DFT results

compound  symmetry  case  functional  remark  result  experimental value
Gd₃RuO₇  Cmc2₁  -  r²SCAN  -  density 7.84 g/cm³; energy above competing phases -9 meV/atom; cohesive energy 6.44 eV/atom  -
Ga₄NP₂As (11-20)  P3m1  3.7 Å thick film  r2SCAN+D3(BJ)+SOC  -  surface electron affinity 3.26 eV  -
C₈H₈N₂O₄  P-1  -  r2SCAN+rVV10  -  electron density of states mass 4.3 m_e; effective density of conduction states at 300 K 2.3e+20 per cm³; distance to the next conduction band 0.36 eV; hole mass 17 m_e; hole density of states mass 14 m_e; effective density of valence states at 300 K 1.3e+21 per cm³  -
PbSrSc₄O₈  P-31m  constrained to the BaSrSc₄O₈ lattice  GGA-PBEsol  -  calculated band gap 3.13 eV  -
SiO2  Cc  -  r2SCAN+D4  without LO-TO splitting  highest zone-center phonon 1256 cm-1  SiO2 (P42/mnm): highest zone-centre phonon 966.2 cm⁻¹ (Raman)
Si₃As₄  I-42m  -  DD-RSH-CAM with spin-orbit coupling  -  calculated band gap 0.42 eV  -
Mn₇Sn  Fm-3m  -  GGA-PBEsol  doubtful  volume 12.2 Å³/atom  -
CaScPu₂O₈  P2  -  r2SCAN+U  -  electrons per atom (filled shells, Sc 3d) 1.1; band centre from the valence band top (filled shells, Sc 3d) -3.46 eV; electrons per atom (filled shells, Pu 6d) 1.5; band centre from the valence band top (filled shells, Pu 6d) -3.81 eV; electrons per atom (filled shells, Pu 5f) 4.7; band centre from the valence band top (filled shells, Pu 5f) -2.09 eV  -
Cs2LaCu3F12  R-3m  -  HSE  -  calculated gap of one spin 7.41 eV  -
HoPdGa  Pnma  -  GGA-PBEsol  -  volume 18.7 Å³/atom  -
LaYNiCu  Amm2  -  r²SCAN  -  formation energy -0.24 eV/atom  -
BaMg₂LaFe  P4/mmm  Pmmm ordering  SCAN+rVV10  doubtful: it includes the strain energy of another functional's geometry  energy relative to the P4/mmm order -0.184 meV/atom  -
AgAsOF₄  P2₁/c  -  r²SCAN  -  mean Bader basin volume (Ag) 19.3 Å³; mean Bader basin volume (As) 5.4 Å³; mean Bader basin volume (O) 13.1 Å³; mean Bader basin volume (F) 13.4 Å³  -
orthorhombic MgSiN2  Pna21  electrons  HSE06 with spin–orbit coupling  -  highest power factor over relaxation time (300 K) 2.5 ×10¹⁰ W/(m K² s); highest power factor over relaxation time (600 K) 6.8 ×10¹⁰ W/(m K² s); highest power factor over relaxation time (900 K) 12 ×10¹⁰ W/(m K² s)  -
CaAu₃Ni₂  P6/mmm  -  SevenNet-0 (machine-learned potential)  -  elastic constant C44 35.54 GPa; Poisson's ratio (Hill average) 0.354; longitudinal speed of sound in a polycrystal 4.089 km/s; transverse speed of sound in a polycrystal 1.945 km/s; elastic Debye temperature 246.9 K  -
HfRh₃Si₂  C2/m  -  r²SCAN  -  plasma frequency 2.73 eV; rms Fermi velocity 2.98 ×10⁵ m/s; resistivity times mean free path 21.2 ×10⁻¹⁶ Ω m²; lowest plasma frequency 1.84 eV; highest plasma frequency 3.14 eV; resistivity times mean free path along best axis 16.2 ×10⁻¹⁶ Ω m²  -
fergusonite lutetium orthoniobate  -  -  LDA  -  calculated band gap 3.58 eV  -
Y3Mg3Zn2Ga  P-62m  -  r²SCAN  -  resistivity times mean free path along worst axis 29.3 ×10⁻¹⁶ Ω m²  -
Pd₂CoAu  P4/mmm  -  EAM (force field)  -  lowest optical phonon at the zone centre (negative if imaginary) 80.59 cm⁻¹  -
Sc₂S  P6₃/mmc  -  GGA-PBEsol  -  density of states within about 0.2 eV of the Fermi level 1.610 states/eV per atom; Drude plasma energy (mean over directions) 2.789 eV; Drude plasma energy (in the basal plane) 2.424 eV; Drude plasma energy (along c) 3.403 eV; resistivity times mean free path, ρλ (mean over directions) 12.12 10⁻¹⁶ Ω m²; resistivity times mean free path, ρλ (in the basal plane) 14.52 10⁻¹⁶ Ω m²  -
glassy Zr₀.₅₈Hf₀.₂₇La₀.₁₅OxNy (N/(N+O) = 0.28)  -  -  r2SCAN+rVV10  a learned potential made the glass  mean Born charge (Hf) 4.90 e; mean Born charge (La) 4.35 e; mean Born charge (N) -3.33 e; mean Born charge (O) -2.70 e; mean Born charge (Zr) 5.00 e  -
TlLa(SO₄)₂  R-3m  -  r²SCAN  -  energy above hull 6 meV/atom; cohesive energy 4.96 eV/atom; density 5.14 g/cm³; formation energy with spin-orbit coupling -2.060 eV/atom  -
Ge5NbOF15  P1  -  r2SCAN+rVV10  -  density 4.16 g/cm³; energy above competing phases 4 meV/atom; cohesive energy 4.53 eV/atom  -
Ca2(Se2O5)(SeO3)  P-1  at 300 K  r²SCAN  -  frequency below which heat is carried (50%) 38 cm-1; frequency below which heat is carried (90%) 163 cm-1  -
ordered Hf₀.₇₅Zr₀.₂₅  Pm-3m  -  MACE-MPA-0 (machine-learned potential)  -  lowest optical phonon at the zone centre (negative if imaginary) 80.17 cm⁻¹  -
Sc₂Fe₃Al  R-3m  -  r²SCAN  -  plasma frequency 2.35 eV; rms Fermi velocity 2.26 ×10⁵ m/s; resistivity times mean free path 21.0 ×10⁻¹⁶ Ω m²; lowest plasma frequency 2.20 eV; highest plasma frequency 2.63 eV; resistivity times mean free path along best axis 17.6 ×10⁻¹⁶ Ω m²  -
Y₂V₂O₇  P-1  for T = 600 K  r2SCAN+U  -  lattice thermal conductivity within one 100 nm grain (a) 2.7 W/(m K); lattice thermal conductivity within one 100 nm grain (b) 2.6 W/(m K); lattice thermal conductivity within one 100 nm grain (c) 2.8 W/(m K)  -
Ba2RhH5  I4mm  -  PBEsol+DMFT  -  largest lasting moment of a d shell in the paramagnet 0.018 μB; largest instantaneous moment of a d shell 1.022 μB  -
V₄NiGaC₂  P-6m2  -  r²SCAN  -  bulk modulus 209 GPa  -
Ba₄TiSb₄  P4₂/nmc  Ba vacancy  r2SCAN+rVV10 with HSE06 band edges  -  emission width at 300 K (electron capture at charge +2) 0.32 eV  -
ordered Sc₀.₆₂₅Al₀.₃₇₅N  Pmmm  -  PET-OMAD-S (machine-learned potential)  -  lowest optical phonon at the zone centre (negative if imaginary) 140.2 cm⁻¹  -
NbCu  P2/m  -  PET-OMat-S (machine-learned potential)  -  lowest optical phonon at the zone centre (negative if imaginary) 41.81 cm⁻¹  -